Calculated properties

With r2SCAN, we obtain for MoPtTi₃ (space group Cmcm) a bulk modulus of 180 GPa.
With r2SCAN, we obtain for Cl₃KNi (space group Pm3̄m) (remark: not the ground state; doubtful) a bulk modulus of 51 GPa.
Calculations on GdLa₃O₂₄W₆ (space group C2) with r2SCAN yield a bulk modulus of 68 GPa.
With r2SCAN, we obtain for FeCo6Al5 (space group Cmmm) a bulk modulus of 180 GPa.
With PBEsol, we obtain for K3H3BrCl2I3 (space group P1) a bulk modulus of 6 GPa.
With r2SCAN, we obtain for Hf₄NbScSi₄ (space group P4/m) a bulk modulus of 148 GPa.
Calculations on CsCl-type YZn with PBEsol yield a bulk modulus of 66 GPa. In experiments on it, the bulk modulus is 64.2 GPa (single crystal, from single-crystal elastic constants).
Calculations on FeRu₂Ta (space group Fm3̄m) with r2SCAN yield a bulk modulus of 254 GPa.
Calculations on Ag₂La₄S (space group C2/m) with r2SCAN yield a bulk modulus of 50 GPa.
Calculations on HgLi₂PbTe₄ (space group I4̄2m) with r²SCAN+rVV10 yield a bulk modulus of 28 GPa.
Calculations on wurtzite-stannite Cu₂Se₄SiZn with r2SCAN yield a bulk modulus of 71 GPa.
Calculations on MnV4PtC2 (space group Immm) with r2SCAN yield a bulk modulus of 277 GPa.
With r2SCAN, we obtain for cubic Ca₂Sn a bulk modulus of 33 GPa.
With PET-OMAD-S (machine-learned potential), we obtain for Ga2AlP2Bi (space group I-4m2) a bulk modulus of 63 GPa.
With PBEsol, we obtain for Ac2O3 (space group C2/m) a bulk modulus of 103 GPa.
With r²SCAN+rVV10, we obtain for C₁₂H₁₃N₃O (space group P1̄) a bulk modulus of 12 GPa.
Calculations on LaPd₂Y (space group Amm2) with SevenNet-0 (machine-learned potential) yield a bulk modulus of 71 GPa.
With r2SCAN, we obtain for Co₂Ge₇Tb₃ (space group Cmmm) a bulk modulus of 105 GPa.
Calculations on alpha-cristobalite O₂Si (space group P4₁2₁2) with r2SCAN yield a bulk modulus of 15 GPa. In experiments on it, the bulk modulus is 16.4 GPa (α-cristobalite, 298 K, adiabatic).
Calculations on Ag₃CuZn₁₂ (space group P4/mmm) with r2SCAN yield a bulk modulus of 102 GPa.
Calculations on Ni₅Y (space group P6/mmm) with r2SCAN yield a bulk modulus of 164 GPa.
Calculations on cubic F₃PbRb with r2SCAN yield a bulk modulus of 45 GPa.
Calculations on CoO₃Pd (space group R3̄) with r²SCAN+U yield a bulk modulus of 190 GPa.
With r²SCAN+rVV10, we obtain for SiTe₂ (space group I4̄2d) a bulk modulus of 20 GPa.